| Compound | Symmetry | System | Theory | Remark | Result | measured |
|---|---|---|---|---|---|---|
| ZrFeRu<sub>4</sub>Ge<sub>2</sub> | I4<sub>1</sub>/amd | - | r2SCAN+rVV10 | - | largest local moment 3.25 Bohr magnetons; magnetic polarization J 0.42 T; magnitude of the spin polarisation of the Fermi-level density of states 77 %; ferromagnetic stabilization energy relative to the lowest competing magnetic order 74 meV per magnetic atom | - |
| OsAl<sub>2</sub> | I4/mmm | - | r²SCAN | - | magnetization M 0.00 μ_B/atom | - |
| AuAg<sub>2</sub>Ga | P-6m2 | - | GGA-PBEsol | - | lowest zone-center optical phonon frequency (negative if imaginary) 49.30 cm-1; phonon-limited basal-plane resistivity at 300 K 6.277 micro-ohm cm; c-axis electron-phonon resistivity at 300 K 6.519 micro-ohm cm; electron-phonon interaction constant lambda 0.291; mean free path l<sub>e</sub> of conduction electrons at 300 K 19.40 nm | - |
| CsHfF<sub>5</sub> | P1 | - | r²SCAN | - | D<sub>calc</sub> 5.79 g/cm3 | - |
| CsTlBi<sub>2</sub>S<sub>4</sub> | R-3m | - | HSE | - | calculated band gap 1.22 eV | - |
| CsK<sub>5</sub>O<sub>2</sub>I<sub>2</sub> | P4/mmm | - | r2SCAN+rVV10 | - | calculated band gap 0.67 eV | - |
| (SO<sub>2</sub>)(Cl<sub>2</sub>)<sub>2</sub> | Fdd2 | - | r2SCAN+D4 | - | D<sub>calc</sub> 1.95 g/cm3; formation energy with respect to competing phases 137 meV per atom | - |
| ZrOsBe | P-62m | - | r²SCAN | - | D<sub>calc</sub> 11.10 g/cm3; formation energy with respect to competing phases 50 meV per atom; energy of cohesion 6.37 eV atom⁻¹; Fermi-level density of states 0.52 per eV per atom | - |
| VSe<sub>2</sub> | P-3m1 | two-dimensional crystal, 3L | vdW-DF | - | cleavage energy E<sub>cl</sub> 0.28 J/m^2 | - |
| TlBiSe<sub>2</sub> | R-3m | - | r2SCAN+rVV10 | - | D<sub>calc</sub> 8.03 g/cm3; formation energy with respect to competing phases -63 meV per atom | - |
| CaMnFeP<sub>2</sub> | I-4m2 | (100) slab, slab thickness = 7.6 Å | GGA-PBE | doubtful: it includes the strain energy of another functional's geometry | surface energy 2.03 J/m^2 | - |
| C14 Laves phase YbCd<sub>2</sub> | - | - | r²SCAN | - | magnetization M 0.00 μ_B/atom | - |
| W<sub>2</sub>RuPt | Pmm2 | - | GGA-PBE | - | volume 15.2 A^3/atom | - |
| Al | Fm-3m | - | r²SCAN | - | electron-phonon interaction constant lambda 0.364; mean free path l<sub>e</sub> of conduction electrons at 300 K 28.20 nm | electron–phonon coupling constant = 0.42 (inversion of superconducting tunnelling spectra) |
| SnGeTe<sub>2</sub> | Pm | - | r2SCAN+rVV10 | - | volume 30.1 A^3/atom | - |
| Li2NiAl2O5 | Cm | - | the learned potential PET-OMATPES, at its own relaxed structure and not DFT's | - | MLIP-relaxed volume 8.11 A^3/atom; E<sub>f</sub> (MLIP) -2.673 eV atom⁻¹; energy above competing phases from a machine-learned potential 11 meV per atom | - |